Calculated properties

Within G0W0 from r2SCAN, with spin-orbit coupling where it matters, at 300 K, antiperovskite Ca<sub>3</sub>BiN (Pm-3m) is found to have a density-of-states mass of the holes by G0W0 of 0.29 mₑ.

Within r2SCAN, TbPtSi (Pnma) is found to have a states at Fermi level with spin-orbit coupling of 0.43 per eV per atom.

Within r2SCAN, Zn<sub>3</sub>In<sub>3</sub>Ga<sub>8</sub> (Immm) is found to have an electrons per atom (filled shells, Zn 3d) of 9.9, a band centre from the Fermi level (filled shells, Zn 3d) of -7.88 eV, an electrons per atom (filled shells, In 5s) of 1.3, a band centre from the Fermi level (filled shells, In 5s) of -4.32 eV, an electrons per atom (filled shells, In 5p) of 1.7 and a band centre from the Fermi level (filled shells, In 5p) of -4.20 eV.

Within r2SCAN+rVV10, Cs8Au4HCl3 (R-3m) is found to have an electrons per atom (filled shells, Cl 3p) of 5.8 and a band centre from the valence band top (filled shells, Cl 3p) of -2.72 eV.

SrMg<sub>2</sub>WN<sub>4</sub> (Pmn2<sub>1</sub>) was studied in r2SCAN, where its rms displacement along one axis at 0 K (Sr) equals 0.041 Å, its rms displacement along one axis at 0 K (Mg) equals 0.051 Å, its rms displacement along one axis at 0 K (W) equals 0.027 Å and its rms displacement along one axis at 0 K (N) equals 0.055 Å.

SrGeNb2O8 (C2/m) was studied in SevenNet-0 (machine-learned potential) (remark: without LO-TO splitting), where its highest zone-center phonon equals 890 cm⁻¹.

Within rVV10, a nanosheet of ZrPtSSe<sub>3</sub> (Pm) (1-layer-thick film) is found to have a cleavage energy of 0.45 J/m².

Within r2SCAN, Ca<sub>4</sub>GeSi (R-3m) (absolute temperature 600 K) is found to have a lattice thermal conductivity (a) of 2.6 W/(m K), a lattice thermal conductivity (b) of 2.6 W/(m K) and a lattice thermal conductivity (c) of 2.7 W/(m K).

AgIrS<sub>2</sub> (P2<sub>1</sub>/m) was studied in r2SCAN, where its density equals 7.71 g/cm³, its energy above competing phases equals -4 meV/atom and its cohesive energy equals 4.36 eV/atom.

Within HSE06, KNaSc<sub>2</sub>Cl<sub>8</sub> (P2/m) is found to have a computed band gap of 4.69 eV.

Ag3AsS4 (Pmn21) was studied in HSE06, where its formation energy equals -0.17 eV per atom.

Ba<sub>3</sub>Hf<sub>2</sub>Se<sub>7</sub> (I4/mmm) was studied in PET-OMat-S (machine-learned potential), where its lowest optical phonon at the zone centre (negative if imaginary) equals 14.90 cm⁻¹.

Within r2SCAN+rVV10, amorphous Ge26Se40Te34 (remark: a learned potential made the glass) is found to have an electronic dielectric constant of 9.68 and a static dielectric constant of 17.0.

Within r2SCAN, YSiBO<sub>5</sub> (P3<sub>1</sub>) is found to have a strongest infrared line of 882 cm-1, a strongest infrared line's intensity of 1575 km/mol, a total infrared intensity of 6922 km/mol and a highest polar longitudinal frequency of 1170 cm-1.

C<sub>5</sub>H<sub>6</sub>N<sub>2</sub>O<sub>5</sub> (P-1) was studied in r2SCAN+rVV10, where its energy above hull equals 97 meV/atom, its cohesive energy equals 4.96 eV/atom and its density equals 1.83 g/cm³.

Within r2SCAN with HSE06 band edges, V<sub>O</sub> in Hf<sub>3</sub>TiO<sub>8</sub> (P-1) (2i Wyckoff site with reduced coordinates (0.43, 0.66, 0.92)) (remark: further charges may be stable) is found to have a zero phonon line (hole capture at charge +1) of 3.70 eV, a relaxation energy (hole capture at charge +1) of 1.26 eV, a mean phonon energy (hole capture at charge +1) of 44 meV, a lower bound on the Huang Rhys factor (hole capture at charge +1) of 28.8 and an emission peak if radiative (hole capture at charge +1) of 2.44 eV.

Within r2SCAN, La<sub>3</sub>Fe<sub>2</sub>Si<sub>4</sub> (C2/m) is found to have a shear modulus of 45.7 GPa, a Young's modulus of 114 GPa, a Poisson ratio of 0.25, a density of 5.59 g/cm³, a hydrostatic bulk modulus of 76.5 GPa and a universal anisotropy index of 0.42.

Experimentally, SiO2 (P3221) has an optical gap of 9.65 eV (low-loss EELS onset). β-tridymite SiO2 (P63/mmc) was studied in r2SCAN, where its computed band gap equals 6.05 eV.

the PtSe<sub>2</sub> (0001)/RbPrSe<sub>2</sub> (0001) contact was studied in r2SCAN+rVV10 with HSE06 band edges (remark: this method failed a lab check: a barrier's change between two metals on one substrate; 4f levels left out), where its electron barrier equals 2.44 eV and its hole barrier equals 0.0744 eV.

Within r2SCAN, Cu<sub>3</sub>V<sub>2</sub>O<sub>9</sub>(O<sub>2</sub>) (C2/m) is found to have an energy above hull of 54 meV/atom, a cohesive energy of 4.61 eV/atom and a density of 3.56 g/cm³.

Ni<sub>2</sub>CrTi<sub>3</sub>(PO<sub>4</sub>)<sub>6</sub> (R3) was studied in r2SCAN+U, where its magnetisation equals 0.054 T.

Within HSE06, LaMo<sub>2</sub>Ge<sub>2</sub>C (P4/mmm) is found to have a lowest optical phonon at the zone centre (negative if imaginary) of 124.2 cm⁻¹.

Within HSE06 + spin-orbit coupling, the interface of Ge with Ge<sub>0.5625</sub>Si<sub>0.4375</sub> on Si<sub>0.25</sub>Ge<sub>0.75</sub>(001) is found to have an electron barrier from the first layer into the second of -0.228 eV, a hole barrier from the first layer into the second of 0.378 eV, a computed first layer's gap of 0.704 eV and a computed second layer's gap of 0.855 eV.

Experiment gives Ba4OCl6 (P63mc) a density of 3.98 g/cm³ (single crystal, directly measured density, direct density measurement). Ba<sub>4</sub>OCl<sub>6</sub> (P6<sub>3</sub>mc) was studied in r2SCAN, where its density equals 3.91 g/cm³, its energy above competing phases equals -40 meV/atom and its cohesive energy equals 4.69 eV/atom.

NdIrIn<sub>2</sub> (Cmcm) was studied in r2SCAN, where its resistivity rise at 300 K equals 0.34 % per K, its resistivity at 77 K equals 8.5 μΩ cm, its resistivity of 8nm wire along best of three axes at 300 K equals 49 μΩ cm, its current weighted mean free path at 300 K equals 4.3 nm, its Drude lifetime at 300 K equals 7.6 fs and its electronic thermal conductivity by Wiedemann Franz at 300 K equals 18 W/(m K).

K<sub>2</sub>Hg<sub>2</sub>NiBr<sub>8</sub> (P-1) was studied in HSE06, where its sizes of the largest moments within atomic spheres (Ni) equals 1.66 μB.

CoSn2 on GaN(0001) was studied in r2SCAN, where its interface energy equals 1.22 J/m².

InGa<sub>5</sub>BSb<sub>7</sub> (R3m) was studied in PET-OMat-S+D3(BJ) (machine-learned potential), where its lowest optical phonon at the zone centre (negative if imaginary) equals 21.20 cm⁻¹.

BaYPd4In2 (P-6m2) was studied in r2SCAN, where its formation energy equals -0.77 eV per atom.

Experimentally, EuF3 (Pnma) has a refractive index of 1.59 (at 589 nm, only one index listed). EuF<sub>3</sub> (Pnma) was studied in r2SCAN shifted to the HSE06 gap, where its refractive index at long wavelengths equals 1.58, its electronic permittivity equals 2.49, its refractive index at 589 nm equals 1.59, its birefringence at long wavelengths equals 0.020, its birefringence at 589 nm equals 0.021 and its Abbe number equals 75.

Within r2SCAN with HSE06 band edges, ZrGe deposited on AlN (000-1) (remark: this method failed its lab check) is found to have an electron barrier of 2.17 eV and a hole barrier of 3.44 eV.

Within PET-OMat-S (machine-learned potential), La<sub>6</sub>AgGa (I4/mmm) is found to have a lowest optical phonon at the zone centre (negative if imaginary) of 48.49 cm⁻¹.